Computed values

- InTiSe₂ (R3m): r²SCAN R at λ = 450 nm 34 %, R at λ = 550 nm 34 %, R at λ = 633 nm 39 %, R at λ = 650 nm 43 %
- W2B (I4/mcm): AM05 density of states N(E) averaged over approximately E_F ± 0.4 eV 0.546 states/eV per atom
- TaWO₄ (Cmmm): r2SCAN+U effective electron mass in the b direction 0.52 mₑ, electron effective mass m_e* along the c direction 0.60 mₑ
- Fm-3m TiN(100) on R-3m AgScO2(01-12): r2SCAN+rVV10 minimum interfacial distance 2.09 Å, interfacial dipole -0.210 eV
- CaMn₂C₂ (Fddd), ferromagnetic order: LDA (remark: doubtful: it includes the strain energy of another functional's geometry) formation energy per atom -0.25 eV atom⁻¹
- PbCd2F8 (I-42m): r²SCAN hole effective mass in the ab plane 3.8 mₑ, hole effective mass along [001] 4.4 mₑ
- CsYO₂ (P6₃/mmc): r2SCAN+rVV10 net spin moment 0.00 Bohr magnetons per atom
- NiIrS₄ (P2₁/c): r²SCAN K_0 122 GPa
- TiW4 (R-3m): r²SCAN lowest optical phonon frequency at Γ (imaginary shown as negative) 159.6 cm-1
- Sr₃IrO₆ (P2₁/c), (010) surface plane, O termination above O and SrO, from the bulk band edges: r²SCAN CBM depth below vacuum 4.41 eV
- CuC₃NH₄I (P1̄), sheet, thickness 1 layer: r2SCAN+D3(BJ) cleaving energy 0.23 J/m2
- P4/mmm MnIr(110) on I4/mmm Pt2Si(101): r2SCAN+rVV10 work of separation W_sep 3.53 J/m2, minimum interfacial distance 2.46 Å, ΔΦ (film relative to the substrate) -0.18 eV
- RbPu₄O₁₂ (C2/m): r²SCAN volume 17.6 Å³/atom
- Mn₂CrI₄Br₂ (C2/m): HSE calculated lowest direct bandgap 2.45 eV
- Ra₃RhO₆ (C2/m): r²SCAN E_hull 28 meV atom⁻¹, cohesive energy per atom 4.67 eV atom⁻¹, density ρ 8.19 g/cm3, ΔH_f (incl. SOC) -1.984 eV atom⁻¹
- Sc₃WB₇ (Cmcm): r²SCAN density of states at the Fermi level with spin-orbit coupling 0.11 per eV per atom, SOC-corrected cohesive energy 6.50 eV atom⁻¹
- IrCu7 (Fm-3m): r²SCAN formation energy per atom 0.03 eV atom⁻¹
- BaCaAg4Ge2S8 (P222): r²SCAN volume 22.7 Å³/atom
- Pb₂(BO₃)Br (P321): r2SCAN with spin–orbit coupling r2SCAN-calculated gap including spin-orbit effects 3.33 eV [measured: band gap 3.33 eV (UV absorption edge)]
- Mg2TaMoO6 (R3): r2SCAN+U spontaneous electric polarisation (P_s) 66.5 μC cm⁻², switching energy barrier ΔE (upper limit) 60.8 meV atom⁻¹, polar double-well depth (upper bound) 26.9 meV atom⁻¹, ideal polarisation reversal field (upper limit) 47.9 MV/cm, E_nonpolar − E_polar 26.9 meV atom⁻¹
- In₂Ga₃As₃S₃ (Pmm2), 300 K: r2SCAN+rVV10 phonon frequency at which cumulative κ_lat reaches 50% of the total 47 cm-1, phonon frequency at which cumulative κ_lat reaches 90% of the total 106 cm-1
- MnFe₂CoNi (Fmm2): HSE density of states N(E) averaged over approximately E_F ± 0.2 eV 0.358 states/eV per atom, spin polarisation near the Fermi level -43.39 %, largest atomic spin magnetic moment 3.533 Bohr magnetons
- BaSrMgAs₂ (Cmc2₁): r2SCAN+rVV10 conduction-band density-of-states effective mass 0.47 mₑ, effective density of states at the conduction band edge at 300 K 8.2e+18 cm⁻³, energy separation to the next conduction band 0.83 eV, effective mass (holes) 0.70 mₑ, valence band DOS mass 0.90 mₑ, effective density of states in the valence band at 300 K 2.1e+19 cm⁻³
- Ti₅In₄Ga (P4/mmm): r²SCAN K_0 101 GPa
- Li₂SrPbV₂O₈ (P4̄): r²SCAN G-modulus 15 GPa, tensile modulus 41 GPa
- Ac₂PaSnN₅ (Cmc2₁): r²SCAN E_hull 0.0 meV atom⁻¹, cohesive energy per atom 5.72 eV atom⁻¹, density ρ 9.68 g/cm3, ΔH_f (incl. SOC) -1.215 eV atom⁻¹
- cesium silver indium chloride double perovskite (Fm3̄m): r2SCAN+rVV10 ratio of bulk to shear moduli (K/G) 2.41, longitudinal wave speed c_L 3.60 km/s, shear-wave speed c_s 1.86 km/s, average elastic wave velocity v_m 2.08 km/s, Θ_D 203 K, κ_ph,min 0.44 W m⁻¹ K⁻¹
- PdCrSe₃ (P3̄1m): r2SCAN+rVV10 volume 19.6 Å³/atom
- Ga2Ti3V2O12 (C2/m): r2SCAN+U K_0 106 GPa
- SrAgBr₆ (P1̄): GGA-PBEsol volume 34.3 Å³/atom
- Rb₈SnO₆ (P6₃cm): r2SCAN+rVV10 number of electrons in occupied 2p states per O atom 5.3, oxygen 2p band centre (filled states only, valence band top at zero) -1.38 eV
- La₃BiTe₃ (R3̄), electrons: HSE06 with spin–orbit coupling largest ratio of power factor to scattering time at 300 K 4.8 ×10¹⁰ W/(m K² s), largest ratio of power factor to scattering time at 600 K 13 ×10¹⁰ W/(m K² s), largest ratio of power factor to scattering time at 900 K 22 ×10¹⁰ W/(m K² s)